Calculated properties

[r²SCANh] rhombohedral ordered Sn0.75Ge0.25S (R3): cell volume per atom = 25 Å³ per atom
[r²SCAN+rVV10] cubic magnesium polonide (MgPo) (F-43m): cell volume per atom = 36 Å³ per atom
[r²SCAN+U] monoclinic VP4O12 (C2/c): cell volume per atom = 12 Å³ per atom
[vdW-DF2] Sr2LuFeO6 (Fm-3m): cell volume per atom = 14 Å³ per atom
[MS-PBEl] MAX-phase Ta2GaC, under biaxial strain of +2.4% in the (0001) plane: cell volume per atom = 15 Å³ per atom
[r2SCAN meta-GGA] tetragonal MgRh14Ir (P4/mmm): cell volume per atom = 14 Å³ per atom
[DFT (PBEsol)] monoclinic scandium oxide fluoride: cell volume per atom = 11 Å³ per atom [experiment: volume = 11.46 Å³/atom (diffraction)]
[PET-MAD-S 1.6+D3(BJ) (machine-learned potential)] C9H6FeO8 (P-1), at 0.5 GPa: cell volume per atom = 11 Å³ per atom [experiment: C9H6FeO8 (P-1) at ambient pressure: volume = 11.81 Å³/atom (100 K, diffraction)]
[r2SCAN meta-GGA] γ-molybdenum monocarbide (P-6m2), under biaxial strain of -1% in the (0001) plane: cell volume per atom = 10 Å³ per atom
[SevenNet-0 (machine-learned potential)] hexagonal Hf2Mn3Ge (P6_3/mmc): cell volume per atom = 15 Å³ per atom
[r2SCAN meta-GGA] tetragonal SrEu2PdO5 (P4/mbm): cell volume per atom = 14 Å³ per atom
[r²SCAN+rVV10] triclinic ScPSe2S2 (P-1): cell volume per atom = 24 Å³ per atom
[r²SCAN+U] triclinic LiTi2O4 (P-1): cell volume per atom = 11 Å³ per atom [experiment: LiTi2O4 (Fd-3m): volume = 10.55 Å³/atom (diffraction)]
[r2SCAN meta-GGA] orthorhombic FeCoP2 (Pmc2_1): cell volume per atom = 11 Å³ per atom
[optB88-vdW] tetragonal Hg4SSeTe2 (I-42m), uniaxially strained by -1.2% along [110]: cell volume per atom = 32 Å³ per atom
[rVV10] orthorhombic CoC4N2H4F2 (Cmmm) (remark: not the ground state): cell volume per atom = 10 Å³ per atom
[r2SCAN meta-GGA] orthorhombic TaRu6In5 (Cmmm): cell volume per atom = 16 Å³ per atom
[r²SCAN+rVV10] monoclinic PbBAsS4 (P2_1): cell volume per atom = 23 Å³ per atom
[r2SCAN meta-GGA] rhombohedral Hf3Fe7Co2 (R-3m): cell volume per atom = 14 Å³ per atom
[r2SCAN meta-GGA] hexagonal Ca3NiIn3Ge2 (P-62m): cell volume per atom = 22 Å³ per atom
[r2SCAN meta-GGA] Co3Se2S2 (C2/m): cell volume per atom = 16 Å³ per atom
[HSE06 hybrid DFT] orthorhombic Fr8ZrSnTe8 (Amm2): cell volume per atom = 54 Å³ per atom
[HSE06 hybrid DFT] Sc5Ge3 (P63/mcm), +3% biaxial strain in the (0001) plane: cell volume per atom = 21 Å³ per atom
[SevenNet-l3i5 (machine-learned potential)] orthorhombic IrAlO4 (Cmmm): cell volume per atom = 10 Å³ per atom